When BaLaI5 (C2/c, monoclinic) is calculated with DFT-PBEsol, the volume is 38.4 Å³/atom. We ran DFT-r2SCAN on ordered Zr0.75Ti0.25N (R-3m, rhombohedral) and found that its volume is 11.4 Å³/atom. We ran DFT-r2SCAN on Er5Ru2O12 (C2/m) and found that its volume is 12.7 Å³/atom. When AlAs is calculated with AM05, the volume is 22.9 Å³/atom. Measurements on AlAs (F-43m) find a volume of 22.67 Å³/atom (diffraction). We ran DFT-r2SCAN on Mg2FeTi3N6 (P21/m, monoclinic) and found that its volume is 9.7 Å³/atom. We ran r2SCAN+rVV10 on VIn31P32 (P-43m) and found that its volume is 25.3 Å³/atom. We ran PET-OMat-S (machine-learned potential) on Pb2Ge3 (R3m) and found that its volume is 31.4 Å³/atom. We ran DFT-HSE06 on ordered Ta0.6Nb0.4 (R-3m, rhombohedral) and found that its volume is 18.0 Å³/atom. When WNi4 (I4/m) (-1.2% uniaxial strain along [110]) is calculated with DFT-HSE06, the volume is 11.3 Å³/atom. In experiments on unstrained WNi4 (I4/m), the volume is 11.67 Å³/atom (diffraction). When La4MgIn (C2/m, monoclinic) is calculated with DFT-r2SCAN, the volume is 32.9 Å³/atom. We ran DFT-PBEsol on Ag3Al5 (Cm, monoclinic) and found that its volume is 16.2 Å³/atom. When Sc8ZnGa2 (C2/m, monoclinic) is calculated with DFT-r2SCAN, the volume is 21.6 Å³/atom. When Bi3AsTe6 (R3m, rhombohedral) is calculated with DFT-r2SCAN, the volume is 34.7 Å³/atom. When KGaGeO4 (I-4, tetragonal) is calculated with DFT-PBEsol, the volume is 15.9 Å³/atom. When β-Na2CuP2O7 is calculated with DFT-r2SCAN, the volume is 12.7 Å³/atom. Experimentally, it has a volume of 12.77 Å³/atom (diffraction). When Ba3Ga2Al3 (P63/mmc, hexagonal) is calculated with DFT-r2SCAN, the volume is 28.2 Å³/atom. When LaZn11Ge (C2/m, monoclinic) is calculated with DFT-r2SCAN, the volume is 16.2 Å³/atom. When SrScGa2 (Amm2, orthorhombic) is calculated with DFT-PBEsol, the volume is 24.1 Å³/atom. We ran DFT-HSE06 on Ru3AsP (P-3m1, trigonal) (superlattice, 2/2 stacking) and found that its volume is 14.2 Å³/atom. When CaGe2Ir2 (I4/mmm, tetragonal) is calculated with MACE-MPA-0 (machine-learned potential), the volume is 19.0 Å³/atom. We ran DFT-r2SCAN on CsFe4Se4 (Amm2) and found that its volume is 26.9 Å³/atom. We ran DFT-r2SCAN on HfGeH (Cmcm, orthorhombic) and found that its volume is 13.0 Å³/atom. When Zr4BN3 (R-3m, rhombohedral) is calculated with DFT-r2SCAN, the volume is 12.7 Å³/atom. We ran DFT-r2SCAN on CaMnSiH (P4/nmm) and found that its volume is 15.7 Å³/atom.